Calculated properties

hexagonal BaTlS6I (space group No. 187); WC (remark: doubtful: it includes the strain energy of another functional's geometry); E_f: -0.52 eV/atom
chalcopyrite lithium selenogallate; DFT (r2SCAN); conduction-band effective mass: 0.28 m_0
beta-gallium monoselenide; r2SCAN+rVV10; heat capacity per unit mass at 300 K: 0.317 J/(g K)
hexagonal ZrMo2N3 (space group No. 187); GAM; E_f: 0.02 eV/atom
cubic PbS(111)/rhombohedral UO2F2(0001) stack; r2SCAN+rVV10; work of separation: 0.370 J m⁻²; minimum interfacial distance: 2.96 Å; interface dipole: -2.41 eV
orthorhombic Ba3Sr4O7 (space group No. 71), lithium atom occupying a strontium lattice site, most favourable growth environment for this defect, position 4i, (x, y, z) = (0, 0, 0.29); r2SCAN with HSE06 band edges (remark: further charges may be stable); energy of formation for net charge -1 with the electron chemical potential at the VBM: 2.03 eV
K3TlIn2Br6 (space group C2/m); r2SCAN+rVV10; K 3p orbital occupancy per atom: 6.0; DOS-weighted average of E − E_VBM over occupied K 3p states: -12.76 eV; Tl 6s orbital occupancy per atom: 2.0; DOS-weighted average of E − E_VBM over occupied Tl 6s states: -3.85 eV; Tl 6p orbital occupancy per atom: 0.8; In 5s orbital occupancy per atom: 1.9
cubic Mn7FeO10Cl3 (space group No. 225); r2SCAN+U shifted to the HSE06 gap; static index of refraction (electronic only): 2.13; optical permittivity ε_opt: 4.52; n at 589 nm: 2.23; Abbe no.: 13; photon energy at which the direct absorption coefficient reaches 1 μm⁻¹: 3.03 eV; theoretical E_onset − Eg: 0.10 eV
orthorhombic Zr5Ir6Zn (space group No. 71); DFT (r2SCAN); EFG Vzz (Zn): -0.76 ×10²¹ V/m²; quadrupole asymmetry parameter for zinc: 0.31; magnitude of e²qQ/h at the Zn site: 2.23 MHz; highest Zn NQR frequency: 0.657 MHz
orthorhombic RhPdSi2 (space group No. 26); DFT (r2SCAN); R(450 nm): 48 %; R(550 nm): 44 %; R(633 nm): 43 %; R(650 nm): 44 %
orthorhombic NiPd2Te2 (space group No. 72); DFT (r2SCAN); ε2^inter(0.5 eV): 81; ε2^inter(0.75 eV): 45; ε2^inter(1 eV): 40; ε2^inter(1.25 eV): 28; ε2^inter(1.5 eV): 22; ε2^inter(2 eV): 18
zinc-blende GaAs (space group F-43m), As on Ga's site next to Mg on Ga's site; hybrid DFT (HSE06); E(+1/0) - E_VBM: 0.74 eV; E_CBM - E(+1/0): 0.61 eV; E(0/−1) - E_VBM: 1.09 eV; E_CBM - E(0/−1): 0.25 eV
Engel's salt (KMgH9C2O10), holes; HSE06 + spin-orbit coupling (remark: The holes are so heavy that they may hop rather than move in bands, which the calculation assumes); thermoelectric power at 900 K and a carrier density of 1e+18 cm⁻³: 808 μV K⁻¹; thermoelectric power at 900 K and a carrier density of 1e+19 cm⁻³: 610 μV K⁻¹; thermoelectric power at 900 K and a carrier density of 1e+20 cm⁻³: 410 μV K⁻¹; thermoelectric power at 900 K and a carrier density of 1e+21 cm⁻³: 206 μV K⁻¹
orthorhombic SrMgGe (space group No. 62), (001) slab, Sr-terminated, with Ge beneath, from the bulk band edges; hybrid DFT (HSE06); surface IP: 2.18 eV
orthorhombic Ca2BN2H (space group No. 62); hybrid DFT (HSE06); theoretical smallest valence-to-conduction band separation at the same k-point: 4.46 eV; theoretical energy gap including spin-orbit interaction: 4.23 eV
PtCu3 (space group Pm-3m), +2% uniaxial strain along [110]; PET-OMAD-S (machine-learned potential); lowest q = 0 optical phonon frequency ν_opt (minus sign if imaginary): 127.0 cm-1
cassiterite (tin(IV) oxide), platinum atom occupying a tin lattice site; r2SCAN with HSE06 band edges; PL FWHM (300 K, electron capture, initial charge +1): 0.53 eV
amorphous Si80La15Zr5 oxynitride with 35% N; r2SCAN+rVV10 (remark: a learned potential made the glass); dens.: 3.51 g cm⁻³
MgCd2Se2S (space group Cmc21); r2SCAN+rVV10; EFG Vzz (Se): -6.81 ×10²¹ V/m²; quadrupole asymmetry parameter for selenium: 0.14; EFG Vzz (S): -3.30 ×10²¹ V/m²; quadrupole asymmetry parameter for sulfur: 0.88; magnitude of e²qQ/h at the S site: 5.53 MHz; highest S NQR frequency: 3.11 MHz
MgGeSb2 (space group I-42d), Sb on Ge's site, in the growth that favours it most; r2SCAN+rVV10 with HSE06 band edges; defect formation energy E^f for a mid-gap Fermi level: 0.60 eV
hexagonal CaIn2P2 (space group No. 194); DFT (r2SCAN); C11: 119 GPa; C12: 31.7 GPa; C13: 30.9 GPa; C33: 115 GPa; C44: 34.6 GPa
orthorhombic Ag5VS4Br2 (space group No. 38); hybrid DFT (HSE06); theoretical smallest valence-to-conduction band separation at the same k-point: 1.18 eV; theoretical energy gap including spin-orbit interaction: 1.18 eV
trigonal CaMgCoF6 (space group No. 163); r2SCAN+U; one-dimensional r.m.s. amplitude of vibration of calcium atoms at 298 K: 0.087 Å; one-dimensional r.m.s. amplitude of vibration of magnesium atoms at 298 K: 0.088 Å; one-dimensional r.m.s. amplitude of vibration of cobalt atoms at 298 K: 0.087 Å; one-dimensional r.m.s. amplitude of vibration of fluorine atoms at 298 K: 0.109 Å
CrB-type vanadium monoboride (space group No. 63); DFT (r2SCAN); bare Drude plasma energy: 4.12 eV; minimum unscreened ħω_p over polarizations: 3.49 eV; position of the lowest plasmon resonance: 12.04 eV; localized surface plasmon resonance quality factor −ε1/ε2 at 633 nm: 0.00; total solar absorptance of an opaque surface: 43 %; T_lum (film thickness 10 nm): 26 %
cubic lutetium dodecaboride (LuB12) (space group No. 225); DFT (r2SCAN); partial DOS of Lu 5d states at EF per eV and Lu atom: 0.20; partial DOS of Lu 4f states at EF per eV and Lu atom: 0.006; partial DOS of B 2p states at EF per eV and B atom: 0.058
rhombohedral Ag3AuO2 (space group No. 166); hybrid DFT (HSE06); theoretical energy gap: 1.57 eV
monoclinic Ag2HgSnS3Se (space group No. 8), under uniaxial strain of +2% in the [010] direction; BEEF-vdW; lowest q = 0 optical phonon frequency ν_opt (minus sign if imaginary): 18.37 cm-1
SrAg (space group Cmcm); DFT (r2SCAN); atomic volume: 31.6 Å³ per atom [measured: SrAg (Pnma): volume = 31.59 Å³/atom (diffraction)]
hexagonal CaYPd4Ge2 (space group No. 187); DFT (r2SCAN); EFG Vzz (Ge): 10.0 ×10²¹ V/m²; quadrupole asymmetry parameter for germanium: 0.00; magnitude of e²qQ/h at the Ge site: 47.5 MHz; highest Ge NQR frequency: 7.92 MHz
cubic TiMn (space group No. 221); DFT (r2SCAN); logarithmic volume derivative of the magnetic moment: 3.22; bulk modulus B: 81.4 GPa
monoclinic IrSbAs (space group No. 14); DFT (r2SCAN); average net Bader charge per Ir atom: -0.56 e; average net Bader charge per Sb atom: 0.57 e; average net Bader charge per As atom: -0.01 e
orthorhombic SrGa4S7 (space group No. 31); DFT (r2SCAN); me* along a: 0.24 m_0; c-axis electron effective mass: 1.1 m_0; electron mass parallel to the b-axis: 3.1 m_0